compound; symmetry; system; lab value; functional; remark; result
amorphous Ga62Zn38 oxide; -; -; -; r²SCAN+rVV10; a learned potential made the glass; "high-frequency dielectric constant ε∞ 3.65; relative permittivity εr (static) 12.0"
Heusler GdAu₂In; -; -; -; r²SCAN; -; "450 nm reflectance 48 %; 550 nm reflectance 68 %; 633 nm reflectance 67 %; 650 nm reflectance 70 %"
Ba₂GaBiO; P2₁/m; for T = 300 K; -; r²SCAN+rVV10; -; "κL 2.1 W/m·K; isotopically pure lattice thermal conductivity 2.1 W/m·K; lattice thermal conductivity at a grain size of 100 nm 1.5 W/m·K; lattice thermal diffusivity αL 1.7 mm²/s; isochoric heat capacity Cv 1.27 MJ/(m³ K); Cv-weighted anharmonic phonon linewidth as % of frequency 1.8"
Tl₃Y₃PaS₈; R3̄m; -; -; r²SCAN+rVV10; -; maximum spin moment within an atomic sphere 0.89 μB
Ba₂Ca₂BiSbO; I4mm; for T = 300 K; -; r²SCAN+rVV10; -; "grain-interior phonon thermal conductivity parallel to a at 100 nm grain size 2.4 W/m·K; lattice contribution to the thermal conductivity along b within one grain of size 100 nm 2.4 W/m·K; κL along c in a single 100 nm grain 0.69 W/m·K"
HgZnS₂; Cm; -; -; r²SCAN; -; "band gap pressure coefficient 34.1 meV/GPa; calculated band gap volume deformation potential -2.31 eV; calculated dE_g^dir/d ln V -2.31 eV; B 67.5 GPa"
K2Mg(H2P2O7)2·2H2O; P-1; at 300 K; -; r²SCAN; -; "κL 1.2 W/m·K; isotopically pure lattice thermal conductivity 1.2 W/m·K; lattice thermal conductivity at a grain size of 100 nm 1.1 W/m·K; isochoric heat capacity Cv 1.97 MJ/(m³ K)"
RhSbP (100); P2₁/c; terminated by Sb over Rh; -; r²SCAN; -; work function Φ 5.0 eV
Na3NpV2S6; C2/m; -; -; r²SCAN; -; S 3p-band center vs. VBM (occupied states) -3.10 eV
MoPt2-type VNi₂; -; biaxial ε∥ = -0.8%, (001) plane; unstrained VNi2 (Immm): volume 11.57 Å³/atom (diffraction); HSE06; -; cell volume per atom 11 A^3/atom
amorphous Ta71Hf29 oxide; -; -; -; r²SCAN+rVV10; a learned potential made the glass; "harmonic lattice specific heat CV at 100 K 0.123 J/g·K; harmonic lattice specific heat CV at 150 K 0.181 J/g·K; harmonic lattice specific heat CV at 200 K 0.225 J/g·K; harmonic lattice specific heat CV at 250 K 0.259 J/g·K; harmonic lattice specific heat CV at 300 K 0.285 J/g·K; harmonic lattice specific heat CV at 400 K 0.318 J/g·K"
In₂GaTeSe₂; Cm; 2D form, N = 2 layers; -; HSE06+D3; -; energy of cleavage 0.2 J/m²